Calculated properties

formula & symmetry & case & method & remark & result & expt. \\
\hline
orthorhombic K2Ag2Te3 & Cmcm & - & r2SCAN+rVV10 & - & Ag 4d partial density of states at the Fermi level per eV per Ag atom 0.021; Te 5s partial density of states at the Fermi level per eV per Te atom 0.010; Te 5p partial density of states at the Fermi level per eV per Te atom 0.14 & - \\
monoclinic V5Pt & C2/m & - & r2SCAN & - & worst-axis resistivity scaling figure of merit ρ0 × λ 12.9 ×10⁻¹⁶ Ω m² & - \\
monoclinic strontium zinc tungstate & - & - & r2SCAN & - & high-frequency dielectric constant ε∞ 4.40; ionic permittivity 23.8; n 2.10; optical anisotropy Δn 0.008; normal-incidence reflectance below the band gap 0.125; electronic contribution to the polarizability 15.8 Å³ per formula unit & - \\
ScCl & R-3m & (0001) surface & r2SCAN & - & WF 4.16 eV & - \\
triclinic HoPSe2S2 & P-1 & - & r2SCAN+rVV10 & 4f levels left out & E_hull 0.0 meV/atom; crystal density 4.70 g cm⁻³ & - \\
cubic Zr3Al2N(221) slab & P4_132 & - & r2SCAN & - & H adsorption energy (r2SCAN) -1.308 eV & - \\
BaGe2P2 & P42mc & C on P's site, in the growth that favours it most & r2SCAN with HSE06 band edges & - & ΔEf(q = 0) with the Fermi energy at the VBM 2.99 eV; ΔEf(q = -1) with the Fermi energy at the VBM 3.33 eV & - \\
lanthanum scandate/strontium stannate on KTaO3(001) & - & - & a dielectric-dependent hybrid + spin-orbit coupling & - & valence-band edge of LaScO3 above that of SrSnO3 0.716 eV; calculated Eg(LaScO3) 6.200 eV; calculated Eg(SrSnO3) 4.530 eV & - \\
orthorhombic V2O3F & Cmcm & - & r2SCAN+U & - & cv at 298 K 0.657 kJ/(kg K) & - \\
trigonal BiPtTeO6 & P-31c & - & r2SCAN & - & G-modulus 51.0 GPa; modulus of elasticity 136 GPa; Poisson's ratio 0.34; crystal density 8.41 g cm⁻³; bulk modulus −V(∂P/∂V) 130 GPa; universal anisotropy 0.67 & - \\
orthorhombic BaSrBiNbO6 & P222 & - & r2SCAN shifted to the HSE06 gap + spin-orbit coupling & - & long-wavelength index of refraction 2.26; high-frequency dielectric constant ε∞ 5.10; index of refraction at 589 nm 2.37; Δn (long-wavelength limit) 0.035; birefringence at a wavelength of 589 nm 0.047; constringence 13 & - \\
orthorhombic Al5P2As3 & Imm2 & - & PBEsol & - & formation energy per atom -0.49 eV atom⁻¹ & - \\
calcium ferrite-type CaAl2O4 & - & - & r2SCAN & - & electronic contribution to the dielectric constant from r2SCAN 3.34 & - \\
orthorhombic BaHfTe3 & Pnma & - & r2SCAN+rVV10 & - & bulk modulus −V(∂P/∂V) 38.7 GPa & - \\
4H-silicon carbide & - & (C_i–Ga_Si) defect complex & HSE06 & - & complex binding energy (positive if bound) for EF at the VBM 1.21 eV; complex binding energy (positive if bound) for EF at midgap 0.86 eV; complex binding energy (positive if bound) for EF at the CBM -0.58 eV; complex binding energy (positive if bound) for neutral defects 2.20 eV & - \\
MnNiPtAl & I-4m2 & - & r2SCAN & - & saturation magnetic polarisation Js 1.00 T; electron spin polarisation at εF 13 % & - \\
tetragonal Zn4S2SeTe & P4/mmm & - & r2SCAN & - & V/N 18.9 Å³/atom & - \\
L10 silver antimony telluride & - & - & r2SCAN+rVV10 & - & V/N 27.8 Å³/atom & volume = 27.91 Å³/atom (293 K, diffraction) \\
cubic perovskite strontium germanate & - & temperature: 300, bands: hse06, carriers: electrons, doping: 19 & AMSET (r2SCAN's bands fitted to HSE06's, with spin-orbit coupling) & - & AMSET-calculated electron mobility μe at room temperature 365 cm2/V·s; μe (AMSET, 300 K, second-best axis) 365 cm2/V·s; POP share of the total electron scattering rate at room temperature (pure crystal) 95 %; electron POP scattering rate at room temperature (undoped crystal) 22.4 per ps; electron mobility at n = 10¹⁹ cm⁻³ and 300 K (AMSET) 277 cm2/V·s; electrical conductivity σ calculated with AMSET for 10¹⁹ cm⁻³ electron doping at room temperature 444 S/cm & - \\
CsTcF6 & R-3m & - & r2SCAN & - & crystal density 3.993 g cm⁻³; mean distance to the closest neighbouring atom 2.043 Å; minimum first-shell coordination distance d_min of F 1.877 Å; longest center-to-vertex distance in the F coordination polyhedron 1.877 Å & - \\
KRb2CuO2 & I4/mmm & - & SOGGA & - & frequency of the lowest Γ-point optical mode (negative values denote imaginary frequencies) 59.33 cm-1 & - \\
tetragonal Cd2SnGeP4 & I-4 & +3.6% biaxial strain in the (100) plane & MACE-MPA-0+D3(BJ) (machine-learned potential) & - & frequency of the lowest Γ-point optical mode (negative values denote imaginary frequencies) 51.16 cm-1 & - \\
SrCa2Ag & Cmcm & (010) surface, ending in Sr over 2 Ca & r2SCAN & - & Sr surface-atom displacement along the outward normal, referenced to the slab center -0.10 Å & - \\
Sb3Se4 & R-3m & (0001) surface, ending in Se over Sb & r2SCAN+rVV10 & - & Se surface-atom displacement along the outward normal, referenced to the slab center 0.01 Å & - \\